DFT results

We ran PBEsol on trigonal Ni3Rh5Ir in P31m (in the Co5IrNi3 lattice) and found that its lowest optical phonon at the zone centre (negative if imaginary) is 138.0 cm⁻¹.
As measured, SiC (8-layer polytype, P63mc) has a size of the birefringence of 0.0377 (doped, at 584 nm, interference fringes in a prism). As measured, SiC (moissanite, P63mc) at ambient pressure has a refractive index of 2.69 (single crystal). As measured, SiC (phase not stated) at ambient pressure has an electronic permittivity of 6.7 (table mostly at 300 K). When 8H-SiC in P63mc (at a pressure of 6 GPa) is calculated with r²SCAN, the lowest optical phonon at the zone centre (negative if imaginary) is 115.3 cm⁻¹, the mean electronic relative permittivity is 6.532, the long-wavelength refractive index (mean over directions) is 2.556 and the birefringence (extraordinary less ordinary index) is 0.031.
We ran MACE-MPA-0 (machine-learned potential) on trigonal PtFe2V3 in P3m1 and found that its lowest optical phonon at the zone centre (negative if imaginary) is -25.52 cm⁻¹.
When monoclinic NiCu2SiO4 in P2/m is calculated with PET-OMat-S (machine-learned potential), the lowest optical phonon at the zone centre (negative if imaginary) is 83.04 cm⁻¹.
When trigonal TaAl2C3 in P-3m1 ((10-10) in-plane biaxial strain of +2%, no out-of-plane cell relaxation) is calculated with MACE-MPA-0 (machine-learned potential), the lowest optical phonon at the zone centre (negative if imaginary) is 56.61 cm⁻¹.
When tetragonal NiPtCo2Ru2 in P4/mmm is calculated with r²SCAN, the lowest optical phonon at the zone centre (negative if imaginary) is 96.10 cm⁻¹.
When WC-type TaC in P-6m2 is calculated with r²SCAN, the lowest optical phonon at the zone centre (negative if imaginary) is 484.5 cm⁻¹.
We ran PBEsol on Rb2Au2HfS4 in C222 and found that its lowest optical phonon at the zone centre (negative if imaginary) is 16.72 cm⁻¹.
When InGa3PSb3 in P3m1 (-2% uniaxial strain along [1-100]) is calculated with PBEsol, the lowest optical phonon at the zone centre (negative if imaginary) is 28.76 cm⁻¹.
We ran PBEsol on tetragonal La3O4Br in P4/mmm (in the Ac3O4Br lattice) and found that its lowest optical phonon at the zone centre (negative if imaginary) is -38.76 cm⁻¹, its mean electronic relative permittivity is 4.262, its long-wavelength refractive index (mean over directions) is 2.064 and its birefringence (extraordinary less ordinary index) is -0.191.
When orthorhombic Co2ScB2 in Fddd is calculated with SevenNet-l3i5 (machine-learned potential) (remark: doubtful: it relaxed to a cell whose proportions differ from the given one's by over 8%), the lowest optical phonon at the zone centre (negative if imaginary) is 73.55 cm⁻¹.
When orthorhombic Ni3MnFe in Cmcm is calculated with PET-OMat-S (machine-learned potential), the lowest optical phonon at the zone centre (negative if imaginary) is 109.3 cm⁻¹.
We ran HSE06 on cubic InZnPtMg in F-43m and found that its lowest optical phonon at the zone centre (negative if imaginary) is 70.85 cm⁻¹.
When NiAuIn4 in P4/mmm is calculated with PET-OMat-S (machine-learned potential), the lowest optical phonon at the zone centre (negative if imaginary) is 68.74 cm⁻¹.
When LaIr2GaSi in I4mm is calculated with PET-OMat-S (machine-learned potential), the lowest optical phonon at the zone centre (negative if imaginary) is 105.0 cm⁻¹.
We ran HSE06 on orthorhombic Ni5Mo in Cmmm (at a pressure of 8 GPa) and found that its lowest optical phonon at the zone centre (negative if imaginary) is 173.6 cm⁻¹.
We ran PBEsol on LaYCo2Ge2Si4 in Amm2 and found that its lowest optical phonon at the zone centre (negative if imaginary) is 99.83 cm⁻¹.
When tetragonal Pd2VCd in P4/mmm is calculated with PBEsol, the lowest optical phonon at the zone centre (negative if imaginary) is 97.19 cm⁻¹.
When orthorhombic ordered Ga0.6Al0.4As0.2Sb0.8 in Imm2 (+0.75% uniaxial deformation along [010]) is calculated with r²SCAN, the lowest optical phonon at the zone centre (negative if imaginary) is 49.01 cm⁻¹.
We ran PBEsol on orthorhombic Pt2Nb in Immm (+3% uniaxial deformation along [010]) and found that its lowest optical phonon at the zone centre (negative if imaginary) is 99.31 cm⁻¹.
We ran PET-OMat-S (machine-learned potential) on cubic AuGeSb in P213 (in the AuSnSb lattice) and found that its lowest optical phonon at the zone centre (negative if imaginary) is 41.16 cm⁻¹.
As measured, CdTe (F-43m) has a thermal conductivity of 6.28 W/(m K) and a thermal conductivity of 7.5 W/(m K) (300 K). When hexagonal CdTe is calculated with r²SCAN, the lowest optical phonon at the zone centre (negative if imaginary) is 28.45 cm⁻¹, the mean lattice thermal conductivity at 300 K is 5.151 W/(m K), the lattice thermal conductivity across the c axis at 300 K is 5.053 W/(m K), the lattice thermal conductivity along the c axis at 300 K is 5.346 W/(m K) and the mean lattice thermal conductivity at 300 K with a single isotope of each element is 5.229 W/(m K).
We ran r²SCAN on rhombohedral Al4Ga3Sb7 in R3m and found that its lowest optical phonon at the zone centre (negative if imaginary) is 28.39 cm⁻¹, its mean lattice thermal conductivity at 300 K is 34.25 W/(m K), its lattice thermal conductivity across the c axis at 300 K is 38.20 W/(m K), its lattice thermal conductivity along the c axis at 300 K is 26.33 W/(m K) and its mean lattice thermal conductivity at 300 K with a single isotope of each element is 35.02 W/(m K).
We ran MACE-MPA-0 (machine-learned potential) on V2Pt3 in I4/mmm and found that its lowest optical phonon at the zone centre (negative if imaginary) is 55.62 cm⁻¹.
When tetragonal ordered MnFe2Al1.5In1.5 in I4/mmm is calculated with MACE-MPA-0 (machine-learned potential) (remark: doubtful: it relaxed to a cell whose proportions differ from the given one's by over 8%), the lowest optical phonon at the zone centre (negative if imaginary) is -63.39 cm⁻¹.
When cubic OsYNaH6 in F-43m is calculated with PBEsol, the lowest optical phonon at the zone centre (negative if imaginary) is 158.5 cm⁻¹, the mean electronic relative permittivity is 5.410, the long-wavelength refractive index (mean over directions) is 2.326 and the birefringence (extraordinary less ordinary index) is 0.000.
We ran PBEsol on tetragonal PbGe2SSeTe in I4mm (in the Sn2PbSSeTe lattice) and found that its lowest optical phonon at the zone centre (negative if imaginary) is -108.4 cm⁻¹.
We ran PET-MAD-S 1.6 (machine-learned potential) on trigonal In4NSb3 in P3m1 and found that its lowest optical phonon at the zone centre (negative if imaginary) is 26.74 cm⁻¹.
When orthorhombic Ag2K in Imma (in the KIn2 lattice) is calculated with PET-OMAD-S (machine-learned potential), the lowest optical phonon at the zone centre (negative if imaginary) is -35.34 cm⁻¹.
When Pd2Se2IBr3 in Pm is calculated with rev-vdW-DF2, the lowest optical phonon at the zone centre (negative if imaginary) is -27.97 cm⁻¹.
When tetragonal AlAu2Mg in P4/mmm is calculated with PBEsol, the lowest optical phonon at the zone centre (negative if imaginary) is 53.97 cm⁻¹, the resistivity from phonons at 300 K (in the basal plane) is 8.867 μΩ cm, the resistivity from phonons at 300 K (along c) is 11.26 μΩ cm, the electron-phonon coupling constant λ is 0.515 and the electrons' mean free path at 300 K is 11.83 nm.
We ran HSE06+D3(BJ) on hexagonal YHBr2 in P63/mmc and found that its lowest optical phonon at the zone centre (negative if imaginary) is 22.55 cm⁻¹.